Calculated properties

Compound & Space group & Theory & G-modulus [GPa] & Young's modulus [GPa] & Poisson's ratio & Mass per unit volume [g/cm³] & Bulk modulus B [GPa] & Universal anisotropy index (5G_V/G$_R$ + K$_V$/K$_R$ − 6) & experiment \\
\hline
MgSe & Pmmn & r2SCAN+rVV10 & 12.2 & 32.5 & 0.33 & 3.09 & 29.3 & 1.4 & MgSe (Fm-3m): bulk modulus = 62.8 GPa (powder, energy-dispersive X-ray diffraction under pressure); MgSe (rock salt, Fm-3m): density = 4.2 g/cm³ \\
Mg$_5$CuIn$_4$ & P4/mmm & DFT (r2SCAN) & 16.1 & 43.7 & 0.36 & 5.05 & 50.9 & 1.3 & - \\
SrGa$_2$P$_2$ & R$\bar{3}$m & DFT (r2SCAN) & 49.3 & 119 & 0.20 & 4.29 & 66.6 & 0.68 & - \\
BaInGeF & P4/nmm & r2SCAN+rVV10 & 23.9 & 61.5 & 0.29 & 6.03 & 46.7 & 0.33 & - \\